First-principles data

With r2SCAN, we obtain for As2 Ca1 Ni2 Y1 (space group No. 164) a Ni–As nearest-neighbor distance of 2.32 Å, an Y–Ni nearest-neighbor distance of 3.00 Å and a Ca–As nearest-neighbor distance of 3.09 Å.
Calculations on Hf1 Nb1 Si2 Ta1 W1 (space group No. 40) with r2SCAN yield a volume of 16.2 Å³ per atom.
With r2SCAN, we obtain for Ca1 F1 S2 Sc1 (space group No. 129) an in-plane electron effective mass m*$_{ab}$ of 0.31 m_e.
With r2SCAN, we obtain for Al1 F9 Sc2 (space group No. 164) an Al–F nearest-neighbor distance of 1.81 Å and a Sc–F nearest-neighbor distance of 2.00 Å.
With r2SCAN, we obtain for TiPd9Sb2 (space group P4/mmm) a g(E$_F$) of 0.60 per eV per atom.
Calculations on YbPdIn2 (space group Cmcm) with r2SCAN yield an orbital-resolved DOS at E$_F$ for Yb 5d (eV⁻¹ per Yb atom) of 0.37, an orbital-resolved DOS at E$_F$ for Yb 4f (eV⁻¹ per Yb atom) of 1.38, an orbital-resolved DOS at E$_F$ for Pd 4d (eV⁻¹ per Pd atom) of 0.15, an orbital-resolved DOS at E$_F$ for In 5s (eV⁻¹ per In atom) of 0.050 and an orbital-resolved DOS at E$_F$ for In 5p (eV⁻¹ per In atom) of 0.40.
With r²SCAN+rVV10, we obtain for the TiC (100)/LaOBr (001) interface (remark: this method failed a lab check: work of separation) a work per unit area to separate the interface into two free surfaces of 0.36 J m⁻².
Calculations on Cd1 Pd2 Ti1 (space group No. 123) (on the lattice of TiPd2In) with TM yield a density of states within about 0.2 eV of the Fermi energy of 0.942 states/eV per atom and a mean Fermi speed of 2.886 10⁵ m/s.
With r2SCAN, we obtain for Al1 Ge2 Ru3 (space group No. 123) a g(E$_F$) of 0.26 per eV per atom.
With r2SCAN, we obtain for Hf1 Nb4 Ta3 (space group No. 139) a ΔH$_f$ of 0.05 eV per atom.
With r2SCAN, we obtain for Au1 Ga2 Zr1 (space group No. 123) a theoretical energy gap of 0.00 eV.
Calculations on RhZnGa (space group C2/m) with r2SCAN yield an orbital-resolved DOS at E$_F$ for Rh 4d (eV⁻¹ per Rh atom) of 0.39, an orbital-resolved DOS at E$_F$ for Zn 3d (eV⁻¹ per Zn atom) of 0.012, an orbital-resolved DOS at E$_F$ for Ga 4s (eV⁻¹ per Ga atom) of 0.088 and an orbital-resolved DOS at E$_F$ for Ga 4p (eV⁻¹ per Ga atom) of 0.26.
Calculations on cubic BaFeO$_3$ (space group No. 221) with r²SCAN+U yield a net magnetization of 0.80 μ_B/atom. In experiments on it, the saturation moment per atom is 0.7 μB (cubic perovskite, powder, in a saturating field, magnetisation).
With r2SCAN, we obtain for the Ge2 Mg1 Tm2 (110) surface (space group No. 127) (terminated by half a layer of Mg over Tm) a specific surface energy of 1.47 J m⁻².
Calculations on Cr4 Nb1 W1 (space group No. 216) with r2SCAN yield a net magnetization of 0.15 μ_B/atom.
Calculations on C$_7$H$_4$Cl$_5$FOTi (space group No. 14) with r²SCAN+rVV10 yield a volume of 15.2 Å³ per atom.
With r2SCAN, we obtain for Cr4 Mo1 W3 (space group No. 123) a Mo atomic magnetic moment μ(Mo) of -0.19 μ_B.
With r2SCAN, we obtain for LaYRhZn (space group F-43m) a g(E$_F$) of 0.57 per eV per atom.
With r²SCAN shifted to the HSE06 gap + SOC, we obtain for beta-uranyl hydroxide a n$_∞$ of 1.81, a high-frequency dielectric constant of 3.26, a refractive index at a wavelength of 589 nm of 1.84, a long-wavelength birefringence of 0.177, a birefringence at 589 nm of 0.173 and a V$_d$ of 37. In the lab, UO2(OH)2 (Pbca) shows a refractive index of 1.78 (β, at 589 nm, greatest principal value).
With r2SCAN, we obtain for LaHgGa2Al4 (space group P4/mmm) a ΔH$_f$ of -0.26 eV per atom.
Calculations on Mg4 Zr5 (space group No. 139) with r2SCAN yield a shortest Zr–Zr bond length of 3.09 Å and a shortest Mg–Mg bond length of 3.12 Å.
Calculations on MgGa2GeN4 (space group I-42m) with r2SCAN yield a NLO coefficient d$_{powder}$ of 4.24 pm/V, a maximum SHG coefficient d for parallel pump and harmonic polarizations of 5.80 pm/V and a nonlinear optical Miller delta δ$_M$ of 0.060 pm/V.
With r²SCAN+U, we obtain for Cu1 F8 Mo2 (space group No. 10) a largest site-resolved magnetic moment of 1.72 μ_B and a magnetic polarization J of 0.37 T.
With r2SCAN, we obtain for Am1 O6 Ta1 Yb2 (space group No. 14) a principal EFG component V$_{zz}$ at the Ta site of -11.1 ×10²¹ V/m², a η$_Q$(Ta) of 0.59, an absolute value of eQV_zz/h at the tantalum nucleus of 854 MHz and a frequency of the uppermost Ta NQR line of 176 MHz.
With r2SCAN, we obtain for LaMg4Ag2 (space group Cmmm) a stiffness matrix element C$_{44}$ of 31.6 GPa, a stiffness matrix element C$_{55}$ of 28.1 GPa and a stiffness matrix element C$_{66}$ of 30.4 GPa.
With r2SCAN, we obtain for Cr1 Nb1 Ru1 Zn1 (space group No. 216) a magnetic polarization J of 0.60 T and an electron spin polarisation at ε$_F$ of -30 %.
With r2SCAN, we obtain for BiCu3Ni4O12 (space group Im-3) a largest site-resolved magnetic moment of 0.92 μ_B, a magnetic polarization J of 0.25 T, an abs(P(E$_F$)) of 100 % and a min(E$_{non}$-FM) − E$_{FM}$ of 19 meV per magnetic atom.
Calculations on Cr3 Ge1 N1 (space group No. 113) with r2SCAN yield a resistivity–mean free path product along the worst axis of 43.4 ×10⁻¹⁶ Ω m².
Calculations on In0.125Al0.875N/Al0.125Ga0.875N on GaN(0001) with HSE06 + SOC yield a conduction band offset of the second layer with respect to the first layer of -0.513 eV, a theoretical band gap E$_g$ of the first layer of 4.338 eV and a theoretical band gap E$_g$ of the second layer of 3.466 eV.
With r2SCAN, we obtain for Ir2 Mo1 Nb1 (space group No. 123) an ω$_p$ of 7.66 eV, a v$_F$,rms of 6.89 ×10⁵ m/s, a ρ$_{0λ}$ product of 6.26 ×10⁻¹⁶ Ω m², a ħω_p,min of 7.42 eV, a maximum Drude plasma frequency of 7.78 eV and a ρλ product along the best axis of 5.92 ×10⁻¹⁶ Ω m².
With r2SCAN, we obtain for Nb5 Rh1 (space group No. 65) an unscreened Drude plasma energy of 5.38 eV, a minimum unscreened plasma energy over polarizations of 4.53 eV, an energy of the lowest plasmon mode of 10.95 eV, a −ε′/ε″ (633 nm) of 0.35, an absorptance averaged over the solar spectrum in the opaque limit of 31 % and a luminous transmittance of a 10 nm thick film of 13 %.
With r²SCAN+U, we obtain for B2 Ni1 O6 V1 (space group No. 2) a theoretical energy gap of 1.33 eV.